First-principles data

compound, symmetry, system, functional, theoretical band-gap energy [eV], experiment
Ta2TiNb3, R-3m, on the lattice of Ta2Nb3V, mBEEF, 0.00, -
B-Gd2O3, -, -, DFT-HSE06, 5.35, "optical gap = 5.1 eV (roughly, at an unstated temperature, by electron energy-loss spectroscopy, on a thinned polycrystal)"
PtSrTe, P6_3/mmc, -, DFT-HSE06, 0.00, -
Sn2LaKO6, P4/mmm, -, BLYP, 1.30, -
Cd2AsI, I-42d, at 2 GPa, DFT-r2SCAN, 1.21, -
Cu3KCl6, C2/m, -, DFT-HSE06, 0.38, -
PbBrCl, Cmmm, -, DFT (LDA), 2.31, -
Rh5Ga3O12, R3, -, DFT-HSE06, 2.96, -